gallium(III) antimonide ([001] axis strained uniaxially by -3%) was studied in PBE, where its volume equals 29.7 Å³/atom.
orthorhombic Sr2LaGaO5 in Fmmm, no. 69 was studied in r2SCAN, where its volume equals 14.7 Å³/atom.
CsCl-type LaCd in Pm-3m was studied in PET-OMAD-S (machine-learned potential), where its volume equals 29.0 Å³/atom. When it is measured, the volume is 29.89 Å³/atom (diffraction).
PaAs2 in P4/nmm was studied in PBEsol, where its volume equals 21.1 Å³/atom. As measured, PaAs2 (P4/nmm) has a volume of 21.33 Å³/atom (diffraction).
Within PET-OMAD-S (machine-learned potential), tetragonal LuBi2O4I in P4/mmm, no. 123 is found to have a volume of 17.8 Å³/atom. Experimentally, LuBi2O4I (P4/mmm) has a volume of 17.89 Å³/atom (diffraction).
antifluorite dimagnesium stannide in Fm-3m, no. 225 ((001) plane strained biaxially by -1%) was studied in PET-OMat-S (machine-learned potential), where its volume equals 26.0 Å³/atom. As measured, unstrained Mg2Sn (Fm-3m) has a volume of 25.73 Å³/atom (diffraction).
Within PET-MAD-S 1.6 (machine-learned potential), rhombohedral Sn2WSiO8 in R3m, no. 160 (at 1 gigapascals) is found to have a volume of 25.8 Å³/atom.
Within r2SCAN, ilmenite-type TiSnO3 in R-3, no. 148 is found to have a volume of 16.1 Å³/atom.
Within r²SCAN+D4, monoclinic mercuric cyanamide in P2_1/c, no. 14 is found to have a volume of 15.3 Å³/atom. As measured, it has a volume of 15.25 Å³/atom (diffraction).
orthorhombic YPtGa in Pnma, no. 62 was studied in r2SCAN, where its volume equals 19.4 Å³/atom.
trigonal GaAl2As3 in P3m1, no. 156 was studied in PBEsol, where its volume equals 22.9 Å³/atom.
Within PBEsol, tetragonal NbIrCo2 in P4/mmm, no. 123 is found to have a volume of 12.7 Å³/atom.
Within WC, AlB2-type scandium diboride is found to have a volume of 9.8 Å³/atom. In the lab, ScB2 (P6/mmm) shows a volume of 10.08 Å³/atom (diffraction).
tetragonal Fe2Co3RuGe2 in P-4m2, no. 115 was studied in r2SCAN, where its volume equals 12.1 Å³/atom.
Within r2SCAN, cubic AuGa2 in Fm-3m, no. 225 ([001] axis strained uniaxially by +1.5%) is found to have a volume of 19.0 Å³/atom. As measured, unstrained AuGa2 (Fm-3m) has a volume of 18.57 Å³/atom (diffraction).
Within r²SCAN+D4, ScOI in P21/c is found to have a volume of 22.9 Å³/atom.
Within r2SCAN, monoclinic GaRhO3 in C2/m, no. 12 is found to have a volume of 11.0 Å³/atom.
Within r2SCAN, rhombohedral ytterbium sesquioxide in R-3c, no. 167 is found to have a volume of 13.8 Å³/atom. Measurements on Yb2O3 (Ia-3) find a volume of 14.18 Å³/atom (diffraction).
tetragonal ordered SnSb0.5As0.5 in P4/mmm, no. 123 was studied in PBE, where its volume equals 27.1 Å³/atom.
Within PBE, trigonal Cs4Fe4O7Cl2 in P-3, no. 147 is found to have a volume of 24.5 Å³/atom.
Within r²SCAN+rVV10, tetragonal K2NaPO4 in I-4, no. 82 is found to have a volume of 15.1 Å³/atom.
Within PBEsol, orthorhombic Al4PAs2Sb in Cmmm, no. 65 is found to have a volume of 18.7 Å³/atom.
Within r²SCAN+rVV10, BiTh2ON in Cmme is found to have a volume of 21.5 Å³/atom.
tetragonal Li3InP2 in I-42d, no. 122 was studied in r2SCAN, where its volume equals 18.1 Å³/atom.